First-principles data

| Formula | Space group | Case | Theory | Remark | Result | experiment |
|---|---|---|---|---|---|---|
| InGa2AlO6 | Pna21 | - | r2SCAN | - | shear modulus of elasticity 73 GPa; Young's modulus of elasticity 194 GPa | - |
| V4Cr3Rh | P4/mmm | - | r2SCAN + spin-orbit coupling | - | orbital moment of V for c-axis magnetisation -0.017 Bohr magnetons; orbital contribution to the V magnetic moment with spins oriented along the a axis -0.018 Bohr magnetons | - |
| IrHfRb2O6 | Fm-3m | - | r2SCAN | - | largest site-resolved magnetic moment 0.97 Bohr magnetons; μ_0M_s 0.00 T; lowest energy among non-FM spin configurations, referenced to FM -131 meV per magnetic atom | - |
| HfPt2Cu | I4/mmm | - | SevenNet-0 (machine-learned potential) | - | lowest q = 0 optical phonon frequency ν_opt (minus sign if imaginary) 87.33 cm^-1 | - |
| Rh2MnY | Fm-3m | - | r2SCAN | - | B_0 135 GPa | - |
| tungsten monophosphide | P-6m2 | - | r2SCAN | - | resistivity–mean free path product along the worst axis 12.3 ×10⁻¹⁶ Ω m² | - |
| inverse spinel diiron nickel tetraoxide | Imma | - | PBE0 | - | B_0 201 GPa | NiFe2O4 (spinel, Fd-3m): bulk modulus 182.3 GPa |
| Na2S·5H2O | Cmcm | - | r2SCAN+rVV10 | without LO-TO splitting | highest phonon wavenumber at q = 0 (without LO–TO splitting) 3541 cm^-1 | - |
| ZrSc3 | Pmm2 | - | r2SCAN | - | unscreened plasma frequency 2.33 eV; root-mean-square Fermi velocity 2.10 ×10⁵ m/s; figure of merit ρ_0λ 20.1 ×10⁻¹⁶ Ω m²; ω_p,min 1.57 eV; ħω_p (max) 2.67 eV; product of bulk resistivity and mean free path (ρ_0λ) along the optimal axis 15.0 ×10⁻¹⁶ Ω m² | - |
| SrSe2 | I4/mcm | T/K = 600 | r2SCAN+rVV10 | - | lattice contribution to the thermal conductivity 1.6 W/mK; lattice thermal conductivity without isotope scattering 1.6 W/mK; lattice thermal conductivity of a polycrystal with 100 nm grains 1.4 W/mK; lattice thermal diffusivity 1.1 mm²/s; C_V 1.50 MJ/(m³ K); heat-capacity-weighted anharmonic linewidth-to-frequency ratio in percent 4.6 | - |
| rock-salt cadmium(II) sulfide | - | - | HSE06 | without LO-TO splitting | highest phonon wavenumber at q = 0 (without LO–TO splitting) 127 cm^-1 | CdS (F-43m): highest zone-centre phonon 246 cm⁻¹ (film, 4.1 nm, 100 K, in situ resonant Raman) |
| delta-yttrium sesquisulfide | P2_1/m | - | HSE06 | - | volume 24 Å³ per atom | volume 23.57 Å³/atom (293 K, diffraction) |
| NpAg5Cl12 | P-1 | - | r2SCAN+rVV10 | - | normalized first moment of the occupied Cl 3p projected density of states about the VBM -2.72 eV | - |
| CuAsTe3 | Cmc21 | at 300 K | r2SCAN+rVV10 | - | phonon frequency at which cumulative κ_lat reaches 50% of the total 33 cm^-1; phonon frequency at which cumulative κ_lat reaches 90% of the total 88 cm^-1 | - |
| chalcopyrite AgTlSe2 | I-42d | -0.75% biaxial strain in the (100) plane | r2SCAN | - | lowest q = 0 optical phonon frequency ν_opt (minus sign if imaginary) 22.70 cm^-1 | - |
| Pb2SmAl3O8 | Pn-3m | O vacancy, site 8e at 0.14 0.14 0.14 | r2SCAN with HSE06 band edges | The perfect crystal gains by a distortion that a defect or a carrier set off in another calculation, so it is probably unstable at 0 K, and these numbers are for the undistorted form | ZPL of the conduction-band-to-defect transition (initial charge state +2) 2.14 eV; relaxation energy for electron capture in charge state +2 1.14 eV; average phonon energy for electron capture in charge state +2 25 meV; S (Huang–Rhys, lower bound) for e⁻ capture at q = +2 44.8; classical NMP barrier (e⁻ capture, initial charge state +2) 0.22 eV; peak emission energy E_em for electron capture at charge +2 (if radiative) 1.01 eV | - |
| strontium gallium tantalate | I4/m | Cr at the Ta position (Cr_{Ta}) | HSE06 | - | trap level E_t − E_v (+/0) 0.76 eV; trap depth E_c − E_t (+/0) 4.90 eV; trap level E_t − E_v (0/−) 1.29 eV; trap depth E_c − E_t (0/−) 4.38 eV; trap level E_t − E_v (−/2−) 2.18 eV; trap depth E_c − E_t (−/2−) 3.48 eV | - |
| AlGaZn3Se6 | R3 | Dy at the Zn position (Dy_{Zn}) | r2SCAN with HSE06 band edges | - | number of unpaired non-4f electrons (q = +1) 0.00; number of unpaired non-4f electrons (q = 0) 1; number of unpaired non-4f electrons (q = -1) 0.00; number of unpaired non-4f electrons (q = -3) 0.00 | - |
| Cu3NiO4 | Pmma | - | r2SCAN+U | - | net spin moment 0.0 μ_B/atom | - |
| NiCaSi2 | R-3m | - | HSE06 | - | lowest q = 0 optical phonon frequency ν_opt (minus sign if imaginary) 131.2 cm^-1 | - |
| GaAuSe2 | R-3m | - | r2SCAN | - | volume 24 Å³ per atom | - |
| AlGa2P2Sb | Cm | - | LDA | doubtful | hole effective mass (harmonic mean over directions) 0.187 mₑ | - |
| Al12CuMg16 | Cm | - | r2SCAN | - | average Bader volume per Mg atom 8.0 Å3; average Bader volume per Cu atom 29.6 Å3; average Bader volume per Al atom 33.6 Å3 | - |
| diphosphorus triselenide | P-3m1 | - | LDA (VWN)+SOC | doubtful: the gap is so narrow that the bands may be crossed or inverted | calculated VBM–CBM gap 0.1 eV | - |
| Zr5ScN6 | C2/m | - | r2SCAN | - | imaginary part of the dielectric constant due to interband transitions at 3 eV 0.63; imaginary part of the dielectric constant due to interband transitions at 5 eV 5.3 | - |
| Sb2O2(CO3) | Cm | - | r2SCAN+rVV10 | - | electron occupation of the 5s subshell per antimony atom 1.6; normalized first moment of the occupied Sb 5s projected density of states about the VBM -5.77 eV; electron occupation of the 5p subshell per antimony atom 1.5; normalized first moment of the occupied Sb 5p projected density of states about the VBM -3.66 eV; electron occupation of the 2p subshell per carbon atom 1.4; normalized first moment of the occupied C 2p projected density of states about the VBM -6.66 eV | - |
| Hg2PbTl2Se4 | C2/m | - | r2SCAN+rVV10 | - | electron occupation of the 5d subshell per mercury atom 9.9; normalized first moment of the occupied Hg 5d projected density of states about the VBM -7.04 eV; electron occupation of the 4p subshell per selenium atom 4.7; normalized first moment of the occupied Se 4p projected density of states about the VBM -2.26 eV | - |
| GaSb–Ga0.25In0.75As heterointerface grown on GaSb(001) | - | - | HSE06 + spin-orbit coupling | - | conduction band lineup (second layer measured from the first layer) -0.875 eV; valence band lineup (first layer measured from the second layer) 0.479 eV; calculated E_g(first layer) 0.589 eV; calculated E_g(second layer) 0.194 eV | - |
| Th2IrAu | Fm-3m | - | r2SCAN | - | volume 24 Å³ per atom | - |
| Ga3Tb | P6_3/mmc | - | r2SCAN | - | DOS(E_F) 0.25 per eV per atom | - |
| Sn4Mn3CaO12 | Im-3 | - | r2SCAN+U shifted to the HSE06 gap | - | α_dir(589 nm) 0.26 per μm; limiting efficiency of a 0.5-micrometre-thick solar cell based on the direct absorption spectrum 9.8 % | - |
| La2AsO2 | I4/mmm | - | r2SCAN | - | heat of formation -2.9 eV/atom | - |